Computed values

| formula | symmetry | system | functional | remark | result | experiment |
|---|---|---|---|---|---|---|
| TiO(SO4) (titanium(IV) oxysulfate) | C2/c | - | r2SCAN+rVV10 | - | shear modulus 50 GPa; Young's modulus 124 GPa | - |
| IrSbAs | P21/c | O incorporated on the As sublattice | r2SCAN with HSE06 band edges | - | zero phonon line (hole capture at charge 0) 0.97 eV; relaxation energy (hole capture at charge 0) 0.09 eV; emission peak if radiative (hole capture at charge 0) 0.88 eV; emission width at 300 K (hole capture at charge 0) 0.16 eV | - |
| Y4S3O4 | Amm2 | at 1.5 GPa | HSE06 | - | computed smallest direct gap 3.247 eV | - |
| ZrAgZn2 | F-43m | - | HISS | - | lowest optical phonon at the zone centre (negative if imaginary) 134.8 cm⁻¹ | - |
| VMoP2 | Pmc21 | - | r2SCAN | - | states at the Fermi level per eV per atom of its element (V 3d) 0.79; states at the Fermi level per eV per atom of its element (Mo 4d) 0.76; states at the Fermi level per eV per atom of its element (P 3p) 0.086 | - |
| zircon-type ScVO4 | I41/amd | -2.4% uniaxial strain along [001] | r2SCANh | - | computed band gap 4.04 eV | unstrained ScVO4 (I41/amd): optical gap 3.49 eV (77 K, lowest band of the luminescence excitation spectrum) |
| La4PTeSe2 | P2/m | - | r2SCAN+rVV10 | - | elastic constant (C44) 58.4 GPa; elastic constant (C55) 56.2 GPa; elastic constant (C66) 40.9 GPa; elastic constant (C15) -24.6 GPa; elastic constant (C25) 25.2 GPa; elastic constant (C35) 1.1 GPa | - |
| ScPd6Sb | P4/mmm | - | r2SCAN | - | plasma energy (a) 3.4 eV; plasma energy (c) 2.9 eV | - |
| 1T'-tantalum ditelluride(2 0 -1) surface | - | Te-terminated, with Te and Te beneath | r2SCAN+rVV10 | - | work function 4.93 eV | - |
| LaMnSb2 | P4/nmm | - | r2SCAN+rVV10 | - | electrons per atom (filled shells, La 5d) 2.3; band centre from the Fermi level (filled shells, La 5d) -2.69 eV; electrons per atom (filled shells, La 4f) 0.2; band centre from the Fermi level (filled shells, La 4f) -1.82 eV; electrons per atom (filled shells, Mn 3d) 5.5; band centre from the Fermi level (filled shells, Mn 3d) -3.52 eV | - |
| TlHgIF2 | P21/m | - | r2SCAN+rVV10 shifted to the HSE06 gap | - | computed onset above band gap 0.39 eV; onset of direct absorption at 10 per μm 3.19 eV; direct absorption at 589 nm 0.00 per μm; efficiency of an ideal solar cell 0.5 μm thick by direct absorption 8.5 % | - |
| HfZrO | P3m1 | +3.6% shear strain between [0001] and [1-100] | r2SCAN | - | computed band gap 0.00 eV | - |
| WCo | R-3m | - | r2SCAN | - | mean Bader charge (W) 0.36 e; mean Bader charge (Co) -0.36 e | - |
| Mn2CrSe3S | Cm | at 300 K | r2SCAN | - | frequency below which heat is carried in 100 nm grains (50%) 60 cm-1; frequency below which heat is carried in 100 nm grains (90%) 129 cm-1 | - |
| Rb3ScF6 | Fm-3m | - | r2SCAN | - | mean electron mass 0.54 m_e | - |
| MgBeS2 | Cm | - | r2SCAN | without LO-TO splitting | top optical phonon 550 cm-1 | - |
| NaTl3Mn2Br9 | P-3m1 | - | r2SCAN+U+rVV10 | - | site moments (Mn) 4.28 μB | - |
| Zn2InCrS5 | Cm | - | r2SCAN+rVV10 | - | volume 19.8 Å³/atom | - |
| SnNI | P4/nmm | - | rVV10 | - | energy of formation 0.14 eV/atom | - |
| BaZnAlSi2 | I-4m2 | - | r2SCAN | - | volume 20.9 Å³/atom | - |
| Sr2Zn2O2SeS | P3m1 | - | r2SCAN | - | mean longitudinal polar phonon 41 meV | - |
| LiBaLaTeO6 | F-43m | - | r2SCAN | - | computed band gap 3.92 eV | - |
| KRbSiF2Cl4 | Cm | - | vdW-DF3-opt1 | doubtful | hole mass (harmonic mean over directions) 1.325 m_e | - |
| C14H14CoN8O2 | P21/c | - | r2SCAN+rVV10 | - | shear modulus 8.2 GPa; Young's modulus 21.0 GPa; Poisson ratio 0.28; density 1.72 g/cm³; hydrostatic bulk modulus 14.3 GPa; universal anisotropy index 3.0 | - |
| SrPd2Pt3 | P6/mmm | - | PBEsol | - | density 13.52 g/cm³; energy above competing phases -11 meV/atom; states at Fermi level 0.60 per eV per atom | - |
| Ga2TeSSe | Cc | - | WC | doubtful: it includes the strain energy of another functional's geometry | energy of formation -0.48 eV/atom | - |
| orthorhombic dicalcium silicate (100) covered by cubic potassium hexachlorostannate (110) | - | - | r2SCAN+rVV10 | - | work of separation 0.567 J/m²; shortest distance across 2.79 Å; interface dipole 1.62 eV | - |
| CaYRh2In4 | Amm2 | - | r2SCAN | - | mean Bader basin volume (Ca) 14.0 Å³; mean Bader basin volume (Y) 17.0 Å³; mean Bader basin volume (Rh) 24.0 Å³; mean Bader basin volume (In) 23.9 Å³ | - |
| CsPtO6I | P312 | - | G0W0+BSE | - | energy of the lowest bright exciton 3.320 eV | - |
| MgNi6Al8 | R-3 | - | r2SCAN | - | shear modulus 87.7 GPa; Young's modulus 216 GPa; Poisson ratio 0.23; density 4.75 g/cm³; hydrostatic bulk modulus 134 GPa; universal anisotropy index 0.08 | - |
| Zr2ZnIn | Pmmm | - | HISS | - | transverse speed of sound in a polycrystal 2.543 km/s; elastic Debye temperature 310.7 K | - |
| perovskite YTiO3 | Pnma | - | r2SCAN+U shifted to the HSE06 gap | - | refractive index at long wavelengths 2.21; electronic permittivity 4.89; refractive index at 589 nm 2.43; birefringence at long wavelengths 0.099; birefringence at 589 nm 0.236; onset of direct absorption at 1 per μm 2.38 eV | electronic permittivity 3.5 (along c, 25 K, far-infrared ellipsometry) |